Computed values

Formula  Space group  Case  Method  Remark  Result  experimental value
intermetallic Zr8Rh3Cu  P4/mmm, #123  -  r2SCAN meta-GGA  -  colour CIELAB (L*) 81; colour CIELAB (a*) -1; colour CIELAB (b*) 3; colour CIELAB (C*) 3  -
BaYAs (barium yttrium arsenide)  I4/mmm, #139  -  HSE06 hybrid DFT  doubtful: it includes the strain energy of another functional's geometry  formation energy -1.04 eV per atom  -
C9H25NOPbSi2  P-1, #2  -  r2SCAN+rVV10  -  bulk modulus 9 GPa  -
Bi12TiO20  I23  -  r2SCAN meta-GGA  -  formation energy -1.49 eV per atom  -
Ba4Cr2TaS9 (barium chromium tantalum sulfide)  P321, #150  -  r2SCAN meta-GGA  -  nearest neighbours (Cr–S) 2.36 Å; nearest neighbours (Ta–S) 2.43 Å; nearest neighbours (Ba–S) 3.08 Å  -
Ce2SnH2 (cerium tin hydride)  I4/mmm, #139  -  r2SCAN meta-GGA  -  field gradient Vzz (Sn) 6.74 ×10²¹ V/m²; field gradient's asymmetry (Sn) 0.00; field gradient Vzz (H) -0.15 ×10²¹ V/m²; field gradient's asymmetry (H) 0.00; quadrupole coupling size (H) 0.010 MHz; highest NQR line (H) 0.008 MHz  -
intermetallic Cs2AgAu  Amm2, #38  -  r2SCAN meta-GGA  -  volume 42.0 Å³ per atom  -
monoclinic ZrO2  -  carbon substitutional on oxygen adjacent to a silicon substitutional on zirconium  HSE06 hybrid DFT  shallow levels aren't counted  lowest stable charge -2 e  -
intermetallic Sc5Sn2Bi2  Cmce, #64  -  r2SCAN meta-GGA  -  mean Bader basin volume (Sc) 13.2 Å³; mean Bader basin volume (Sn) 36.0 Å³; mean Bader basin volume (Bi) 42.4 Å³  -
PbS (lead sulfide)  Amm2, #38  +1% biaxial strain in the (001) plane  sX-LDA  -  calculated band gap 0.38 eV  unstrained PbS (NaCl type, Fm-3m): band gap 0.42 eV (300 K, direct)
CdSe (cadmium selenide)  P6_3/mmc, #194  -  HSE06 hybrid DFT  -  calculated smallest direct gap 1.357 eV  CdSe (wurtzite, P63mc): band gap 1.73 eV (at Γ)
α-Zn2V2O7  -  at 300 K  r2SCAN meta-GGA  -  cubic forces at classical thermal displacements percent of harmonic 16; four phonon percent of heat carrying phonons scattering 28; tunnelling percent of conductivity 24  -
TlMnZrF7 (thallium manganese zirconium fluoride)  Cmcm, #63  -  r2SCAN+U  -  electron mass (along a) 1.0 m_e; electron mass (along c) 2.1 m_e; electron mass (along b) 2.4 m_e  -
intermetallic V6Mo5Fe  Immm, #71  -  r2SCAN meta-GGA  -  shear modulus 81.9 GPa; Young's modulus 218 GPa; Poisson ratio 0.33; density 8.33 g/cm³; hydrostatic bulk modulus 215 GPa; universal anisotropy index 0.76  -
Lu3TaO7 (lutetium tantalum oxide)  C222_1, #20  -  r2SCAN meta-GGA  signs depend on the cell's orientation  ions' part of the Pockels coefficient (r41) 0.72 pm/V; ions' part of the Pockels coefficient (r63) -0.73 pm/V; ions' part of the Pockels coefficient (r52) 0.02 pm/V  -
Zr2FeIr  Fm-3m  -  r2SCAN meta-GGA  -  electrons per atom (filled shells, Zr 4d) 3.1; band centre from the Fermi level (filled shells, Zr 4d) -2.70 eV; electrons per atom (filled shells, Fe 3d) 6.9; band centre from the Fermi level (filled shells, Fe 3d) -1.68 eV; electrons per atom (filled shells, Ir 5d) 7.9; band centre from the Fermi level (filled shells, Ir 5d) -3.57 eV  -
BaZrO3  I4/mcm  +2.25% shear strain between [100] and [001]  HSE06 hybrid DFT  -  calculated band gap 4.76 eV  unstrained BaZrO3 (perovskite, Pm-3m): band gap 5.0 eV (powder, optical spectroscopy)
CsYCoS3 (cesium yttrium cobalt sulfide)  Cmcm, #63  -  r2SCAN+rVV10 shifted to the HSE06 gap  -  calculated onset above band gap 0.07 eV; onset of direct absorption at 10 per μm 2.80 eV; direct absorption at 589 nm 0.00 per μm; efficiency of an ideal solar cell 0.5 μm thick by direct absorption 10.5 %  -
P42/mnm RuO2(110) on Fm-3m CaO(100), fit 2  -  -  r2SCAN+rVV10  -  shortest distance across 2.36 Å; interface dipole 1.37 eV  -
Y3Al3In2N8  P2/m  -  DFT (PBEsol)  doubtful  hole mass (harmonic mean over directions) 0.661 m_e  -
LaAt2Br  Cmcm  -  r2SCAN+rVV10  -  formation energy -1.75 eV per atom  -
intermetallic MgHfIrAl  F-43m, #216  -  r2SCAN meta-GGA  -  electron Frohlich coupling 0.785; electron polaron binding 21 meV; electron polaron mass 1.4 m_e; hole Frohlich coupling 0.612; hole polaron binding 17 meV; hole polaron mass 0.93 m_e  -
In3GaO6 (indium gallium oxide)  Cmc2_1, #36  -  r2SCAN meta-GGA  signs depend on the cell's orientation  Pockels coefficient (r13) -2.47 pm/V; Pockels coefficient (r23) -2.46 pm/V; Pockels coefficient (r33) -1.12 pm/V; Pockels coefficient (r42) -0.83 pm/V; Pockels coefficient (r51) -0.54 pm/V  -
Li2InVF6 (lithium indium vanadium fluoride)  P1, #1  -  r2SCAN+U  -  nearest neighbours (Li–F) 1.81 Å; nearest neighbours (V–F) 1.87 Å; nearest neighbours (In–F) 2.59 Å  -